Calculated properties

hybrid DFT (HSE06) gives a neutral O vacancy in Sr5Cu2O8 (I4/mmm) (45-atom cell) a calculated gap between filled and empty levels of 1.031 eV, a net spin moment of the cell of 2 μB and a largest spin moment on one atom of 0.628 μB. hybrid DFT (HSE06) gives the point defect Mo_Hf in non-crystalline Hf18.18N18.18O45.45Si18.18 (site-to-site average) (remark: this method failed its lab check in oxides; a learned potential made the glass) a transition level above valence band (+2/+1) of 1.01 eV, a transition level below conduction band (+2/+1) of 3.38 eV, a transition level above valence band (+1/0) of 1.81 eV, a transition level below conduction band (+1/0) of 2.58 eV, a transition level above valence band (0/-1) of 2.83 eV and a transition level below conduction band (0/-1) of 1.56 eV. PBEsol+DMFT predicts that the neutral point defect V_Pt (site 3 of 4) in Nb2Pt9Al (P4/mmm) (24 atoms per supercell) has a largest lasting moment of a d shell in the paramagnet of 0.213 μB and a largest instantaneous moment of a d shell of 1.710 μB. DFT (r2SCAN) gives Ni14PtSn (Amm2) a magnetisation of 0.61 T and a spin polarisation at Fermi level of -69 %. r²SCAN+rVV10 gives GePTe (Pnna) an electrons per atom (filled shells, Te 5s) of 1.8, a band centre from the valence band top (filled shells, Te 5s) of -10.62 eV, an electrons per atom (filled shells, Te 5p) of 4.2 and a band centre from the valence band top (filled shells, Te 5p) of -2.21 eV. DFT (PBEsol) predicts that V5Si (R-3m) has a bulk modulus of 194 GPa. DFT (r2SCAN) gives YPdPtAg (Pmmm) a formation energy of -0.78 eV per atom. r²SCAN+U+rVV10 shifted to the HSE06 gap predicts that CrSn2F6 (C2/c) has an onset of direct absorption at 1 per μm of 3.21 eV, a calculated onset above band gap of 0.06 eV, an onset of direct absorption at 10 per μm of 5.14 eV, a direct absorption at 589 nm of 0.00 per μm and an efficiency of an ideal solar cell 0.5 μm thick by direct absorption of 2.3 %. r²SCAN+rVV10 predicts that a neutral Pb vacancy (next to 1 As and 5 I) in Pb4AsI5 (P-1) (30-atom cell, from the pure elements) (remark: doubtful) has a formation energy of 2.23 eV. r²SCAN with HSE06 band edges predicts that the point defect Li_Mg in Mg2ZnO3 (Cmc2_1) (in the growth limit that most favours this defect) (remark: further charges may be stable) has a formation energy with Fermi level in mid gap of 0.68 eV. hybrid DFT (HSE06) predicts that a nearest-neighbor S_O–N_i pair in monoclinic hafnium oxide (P2_1/c) (remark: S_O–N_i(+5) can rearrange into a lower defect; S_O–N_i(+5) may not be converged; S_O–N_i(+3) can rearrange into a lower defect; S_O–N_i can rearrange into a lower defect; a level of S_O–N_i may be missing) has a transition level above valence band (+5/+3) of 1.14 eV and a transition level below conduction band (+5/+3) of 4.54 eV. DFT (r2SCAN) gives the Se 3d core level of silicon diselenide (P2_1/c) (reference: 2H-NbSe2, in space group 194) a binding energy from the valence band top of 53.54 eV, a binding energy shift of 0.44 eV, an initial state part of the shift of -0.56 eV and a screening part of the shift of 1.00 eV. DFT (r2SCAN) predicts that C migration by the interstitial mechanism in Y3Al5O12 (Ia-3d) (garnet, charge -2) has a migration barrier (in all three dimensions) of 1.34 eV. r²SCAN+U gives Sr4MnFe3O12 (Im-3m) a colour CIELAB (L*) of 53, a colour CIELAB (a*) of 7, a colour CIELAB (b*) of -18 and a colour CIELAB (C*) of 19. DFT (r2SCAN) gives aluminum tantalate (Pnc2) an electron density of states mass of 10 m_e, an effective density of conduction states at 300 K of 8e+20 per cm³, a distance to the next conduction band of 0.00 eV, a hole mass of 2.1 m_e, a hole density of states mass of 2.9 m_e and an effective density of valence states at 300 K of 1.2e+20 per cm³. DFT (r2SCAN) predicts that RbK3(NO3)4 (R32) has a hole mass (in the ab plane) of 25 m_e. r²SCAN+U gives CsPuF5 (C2/c) a calculated least direct gap of 2.05 eV and a calculated band gap with spin-orbit coupling of 1.94 eV. DFT (r2SCAN) predicts that MgPtZn (Imma) has a mean Bader basin volume (Mg) of 6.2 Å³, a mean Bader basin volume (Pt) of 27.4 Å³ and a mean Bader basin volume (Zn) of 14.6 Å³. r²SCAN+rVV10 with HSE06 band edges gives MoSe2/In2Se3-down bilayer an electron barrier from the lower sheet into the upper of 0.167 eV. DFT (r2SCAN) predicts that a nearest-neighbor Mg_Zr–H_i pair in monoclinic zirconia (P2_1/c) has a transition level above valence band (-1/-3) of 3.79 eV. DFT (r2SCAN) predicts that V6CrSn (Pm-3) has a volume of 14.1 Å³ per atom. hybrid DFT (HSE06) gives Cu2SiS3 (Cmc2_1) a calculated least direct gap of 2.63 eV and a calculated band gap with spin-orbit coupling of 2.37 eV. Experiment gives Cu2SiS3 (Cc) a band gap of 2.56 eV (powder). Experiment gives Cu2SiS3 (phase not stated) a band gap of 2.56 eV. hybrid DFT (HSE06) predicts that a (001) film of ZrIn2 (≈14-Å-thick layer) has a density of states within about 0.2 eV of the Fermi level of 0.291 states/eV per atom. r²SCAN+U gives CoFeO(PO4) (Pnma) (at T = 600 K) a lattice thermal conductivity (a) of 1.7 W/(m K), a lattice thermal conductivity (b) of 2.7 W/(m K) and a lattice thermal conductivity (c) of 1.8 W/(m K).